Computed values

- cubic BAs (space group F-43m), +1.2% biaxial strain in the (111) plane: DFT-HSE06 theoretical smallest direct gap 3.992 eV; vs measured: unstrained BAs (zinc blende, F-43m): smallest direct gap 4.12 eV (300 K, spectroscopic ellipsometry)
- cubic perovskite caesium magnesium fluoride: GW (G0W0 from PBEsol) theoretical smallest direct gap 10.59 eV
- Mg2ZnCl6 (space group C2/m), on the lattice of Mg2CdCl6: PBE+D3(BJ) theoretical smallest direct gap 4.325 eV
- HgZnS<sub>2</sub> (space group P6<sub>3</sub>mc, No. 186): PBE0 theoretical smallest direct gap 1.831 eV
- CdZn<sub>5</sub>O<sub>6</sub> (space group Cm, No. 8), +1.6% biaxial strain in the (100) plane: DFT-PBE theoretical smallest direct gap 0.403 eV
- K3AgCr2O8 (space group P-3m1): DFT-r2SCAN theoretical smallest direct gap 2.474 eV
- boron nitride (space group P-6m2, No. 187), at 1.5 GPa: rev-vdW-DF2 theoretical smallest direct gap 4.346 eV; vs measured: BN (hexagonal (h-BN), P63/mmc): smallest direct gap 6.4 eV (film, 300 K, photocurrent spectroscopy)
- rock-salt caesium fluoride: DFT-HSE06 theoretical smallest direct gap 7.499 eV
- smithsonite (ZnCO3) (space group R-3c), -2% biaxial strain in the (10-10) plane: HSE06@PBE theoretical smallest direct gap 6.732 eV
- MgCdS<sub>2</sub> (space group P-4m2, No. 115), +2% biaxial strain in the (001) plane: DFT-PBEsol theoretical smallest direct gap 2.029 eV
- gallium monoselenide, 2D form: DFT-r2SCAN theoretical smallest direct gap 2.565 eV
- 1T-stannic sulfide: PBE0@PBE theoretical smallest direct gap 3.292 eV; vs measured: smallest direct gap 2.88 eV (optical measurement)
- ruthenium diselenide (space group Pa-3, No. 205): GW (G0W0 from PBE) (remark: doubtful: the gap is so narrow that the bands may be crossed or inverted) theoretical smallest direct gap 0.297 eV
- LiCdPS<sub>4</sub> (space group I-4, No. 82): PBE0 theoretical smallest direct gap 5.043 eV
- Cs<sub>2</sub>Sn<sub>2</sub>Cl<sub>3</sub>Br<sub>3</sub> (space group P-4m2, No. 115), +3.6% uniaxial strain along [100]: DFT-PBE theoretical smallest direct gap 0.775 eV; vs measured: unstrained CsSnCl1.5Br1.5 (alloy, Pm-3m): band gap 2.26 eV (diffuse reflectance)
- antifluorite dipotassium telluride: HSE06@PBE theoretical smallest direct gap 2.993 eV
- YScGa2N4 (space group P4mm), on the lattice of YScIn2N4: DFT-PBE theoretical smallest direct gap 0.220 eV
- zinc-blende CdSe (space group F-43m), -0.5% biaxial strain in the (001) plane: DFT-PBEsol theoretical smallest direct gap 0.473 eV; vs measured: unstrained CdSe (sphalerite, F-43m): band gap 1.7 eV (300 K, direct)
- zinc monoselenide, at 0.5 GPa: DFT-PBE theoretical smallest direct gap 1.403 eV; vs measured: ZnSe (zincblende, F-43m) at ambient pressure: band gap 2.67 eV
- tetragonal perovskite lead(II) titanate, +2% biaxial strain in the (001) plane: DFT-HSE06 theoretical smallest direct gap 3.180 eV
- indium monophosphide, at 3 GPa: GW (G0W0 from PBE) theoretical smallest direct gap 1.463 eV; vs measured: InP (cubic (-43m), F-43m) at ambient pressure: band gap 1.35 eV
- AlBN2 (space group P-4m2), -2% biaxial strain in the (110) plane: DFT-PBE theoretical smallest direct gap 2.883 eV
- O3-sodium cobalt oxide, at 7.5 GPa: DFT (LDA) theoretical smallest direct gap 0.915 eV
- gallium(III) antimonide, at 1 GPa: DFT (LDA) theoretical smallest direct gap 0.183 eV; vs measured: GaSb (zinc blende, F-43m) at ambient pressure: band gap 0.73 eV (300 K, direct)
- In2GaP3 (space group I-4m2), on the lattice of In2AlP3: PBE0@PBE theoretical smallest direct gap 2.275 eV
- carborundum (space group P-6m2, No. 187), -1.5% biaxial strain in the (0001) plane: LDA (VWN) theoretical smallest direct gap 1.930 eV; vs measured: unstrained SiC (3C, F-43m): smallest direct gap 6.0 eV (298 K)
- bismuth sulphide (space group Pnma, No. 62): DFT-HSE06 theoretical smallest direct gap 1.874 eV; vs measured: Bi2S3 (Pnma): smallest direct gap 1.7 eV (electrodeposited film)
- aluminium arsenide, -1.2% uniaxial strain along [110]: AM05 theoretical smallest direct gap 1.822 eV; vs measured: unstrained AlAs (zincblende, F-43m): smallest direct gap 3.14 eV (300 K, transmission)
- Ga<sub>2</sub>AlP<sub>3</sub> (space group I-4m2, No. 119): HSE06@PBE theoretical smallest direct gap 2.496 eV
- ceria (ceric oxide) (space group Fm-3m, No. 225), at 10 GPa: PBE0 theoretical smallest direct gap 4.708 eV; vs measured: CeO2 (fluorite, Fm-3m) at ambient pressure: smallest direct gap 3.37 eV (powder, diffuse reflectance)
- GaInN<sub>2</sub> (space group R3m, No. 160): HSE06@PBE theoretical smallest direct gap 1.174 eV; vs measured: In0.5Ga0.5N (alloy, wurtzite, P63mc): band gap 1.75 eV (film, 295 K, optical absorption)
- YScInN<sub>3</sub> (space group P3m1, No. 156): GW (G0W0 from PBE) theoretical smallest direct gap 2.873 eV